Calculated properties

crystal	symmetry	system	measured	method	remark	result
Ni4AuIn	F-43m	-	-	r²SCAN	-	unscreened free-carrier plasma energy ħω_p 5.23 eV; localized surface plasmon resonance quality factor −ε_1/ε_2 at 633 nm 0.59; solar absorptivity of the opaque material 33 %; T_lum (film thickness 10 nm) 29 %; mean imaginary part of the interband dielectric function from 800 to 2500 nm 37
monoclinic C₁₃H₁₅Cl₂NO	P2₁, monoclinic	-	-	r²SCAN+rVV10	-	distance to the convex hull 219 meV atom⁻¹; E_coh 4.69 eV per atom; crystallographic density D_x 1.47 g cm⁻³
CuNiSb2	P-3m1	-	-	PBEsol+DMFT	-	max. long-lived d moment (PM state) 0.034 μB; instantaneous d-shell moment (maximum over sites) 0.957 μB; effective mass enhancement 1.087
Na2AsInTe4	P2/m	-	-	r²SCAN	-	electron effective mass m* 0.27 m_e
rhombohedral Mg₄TeSe₃	R3m, rhombohedral	temperature: 300 K	-	r²SCAN+rVV10	-	force from third-order IFCs as % of that from second-order IFCs at classical thermal displacements 22; four-phonon percentage of the total scattering rate of heat-carrying phonons 16; wave-like tunneling share of κ_L in percent 1
orthorhombic ZnScCrS₄	Imma, orthorhombic	temperature: 600 K	-	r²SCAN	-	heat-carrier mean free path (median) 81 nm; median group velocity of heat-carrying phonons 3.2 km/s; median lifetime of heat-carrying phonons 18 ps
alpha-Ba₂ZrF₈	-	(001) facet, outermost layer 2 F, subsurface F, from the bulk band edges	-	r²SCAN	-	surface ionisation energy 9.01 eV
cubic neodymium hexaboride (NdB₆)	Pm-3m, cubic	-	formation enthalpy = -327 kJ/mol (at 298 K)	r²SCAN	-	formation energy -0.54 eV per atom
orthorhombic CaCu₅In₇	Imm2, orthorhombic	-	-	r²SCAN	-	Ca-3d N(E_F) per eV per Ca atom 0.32; Cu-3d N(E_F) per eV per Cu atom 0.077; In-5s N(E_F) per eV per In atom 0.096; In-5p N(E_F) per eV per In atom 0.27
orthorhombic AlHfTaO₆	Pbcn, orthorhombic	-	-	r²SCAN	-	formation energy -3.39 eV per atom
film of tetragonal Y₂BiO₂(103) on cubic HfN(100)	-	-	-	r²SCAN+rVV10	-	separation work 1.64 J/m2; shortest interfacial contact distance 2.07 Å; interfacial contact potential 1.66 eV
tetragonal BaPaPO₂	P4mm, tetragonal	-	-	HSE06	-	computed band gap 1.99 eV
monoclinic BeAlSiO₄(OH)	P2₁/c, monoclinic	-	-	B3LYP	-	C33 318 GPa; C44 108 GPa; C66 81.0 GPa
film of fcc Al(100) on tetragonal CuInSe₂(110), lattice match 2	-	-	-	r²SCAN+rVV10	-	shortest interfacial contact distance 2.39 Å; interface dipole -0.299 eV
monoclinic CoRuHf₃Si₄	Cm, monoclinic	-	-	HSE06	-	computed band gap 0.00 eV
monoclinic Na₂TmSbSe₄	P2/m, monoclinic	-	-	r²SCAN+rVV10	-	electron effective mass m* 0.30 m_e
monoclinic gadolinium sesquichloride (Gd₂Cl₃)	C2/m, monoclinic	temperature: 600 K	-	r²SCAN+rVV10	-	median speed of the phonons responsible for heat conduction along the easiest heat-flow direction 1.4 km/s; median phonon scattering time for heat-carrying modes in the direction of best heat conduction 6.8 ps
tetragonal MnPd₅Al₂	I4/mmm, tetragonal	-	-	r²SCAN	-	largest sphere-integrated spin magnetic moment 4.31 μB
rhombohedral BaSrICl₃	R3m, rhombohedral	-	-	GGA-PBEsol	-	B_0 24 GPa
monoclinic Tl₂AcPuS₄	P2/m, monoclinic	-	-	r²SCAN+rVV10	-	effective DOS N_v (T = 300 K) 1e+20 per cm³; E(VB) − E(VB−1) in the spin channel of the valence-band maximum 0.03 eV; absolute VBM↑–VBM↓ separation 0.65 eV
tetragonal Rb₂CaCl₂I₂	I4/mmm, tetragonal	at 1.5 GPa	-	r²SCAN	-	lowest Γ-point phonon frequency excluding acoustic modes (imaginary reported as negative) 35.57 cm⁻¹; ⟨ε_∞⟩ 2.916; isotropically averaged refractive index n(λ → ∞) 1.708; birefringence n_∥ − n_⊥ relative to the optic axis 0.042
orthorhombic La₂Al₂O₂Se₃S	Pmc2₁, orthorhombic	-	-	SevenNet-0 (machine-learned potential)	-	lowest Γ-point phonon frequency excluding acoustic modes (imaginary reported as negative) 45.72 cm⁻¹
trigonal nickel tantalate (NiTa₂O₆)	P321, trigonal	-	-	r²SCAN+U	-	rms displacement of Ni along c at 298 K 0.069 Å; u_rms,⊥c(Ni, 298 K) 0.060 Å; rms displacement of Ta along c at 298 K 0.052 Å; u_rms,⊥c(Ta, 298 K) 0.055 Å; rms displacement of O along c at 298 K 0.070 Å; u_rms,⊥c(O, 298 K) 0.069 Å
orthorhombic Pd₃ScO₆	Cmmm, orthorhombic	-	-	r²SCAN	-	B_0 206 GPa
orthorhombic CaAg₂SiS₄	I222, orthorhombic	S vacancy, growth conditions giving the lowest defect formation energy	-	r²SCAN with HSE06 band edges	further charges may be stable; The perfect crystal gains by a distortion that a defect or a carrier set off in another calculation, so it is probably unstable at 0 K, and these numbers are for the undistorted form	energy of formation for net charge +1 with the electron chemical potential at the VBM 2.42 eV; energy of formation for net charge 0 with the electron chemical potential at the VBM 1.46 eV
orthorhombic V₁₂Sn₃As	Pmmm, orthorhombic	-	-	r²SCAN	-	computed band gap 0.00 eV
cubic ReRhCoSi	F-43m, cubic	-	-	HISS	-	lowest Γ-point phonon frequency excluding acoustic modes (imaginary reported as negative) 193.5 cm⁻¹
trigonal W₃Te₄Se₂	P3m1, trigonal	-	-	r²SCAN+rVV10	-	computed direct gap E_g^dir 0.43 eV; computed band gap including spin-orbit coupling 0.22 eV
CaMg9Pt2	I41/amd	-	-	r²SCAN	-	ε_2 at 3 eV excluding the intraband (Drude) term 6.1; ε_2 at 5 eV excluding the intraband (Drude) term 2.9
β-Sb2Te3	C2/m	-	-	r²SCAN+rVV10	-	real part of the dielectric function at 633 nm -21; dielectric loss factor ε″ at 633 nm wavelength 36
orthorhombic LiAg₂CuCl₄	Pmn2₁, orthorhombic	-	-	r²SCAN	-	electron effective mass m* 0.39 m_e
film of monoclinic CuAl(001) on rhombohedral NaInS₂(10-14)	-	-	-	r²SCAN+rVV10	this method failed a lab check: work of separation	separation work 1.13 J/m2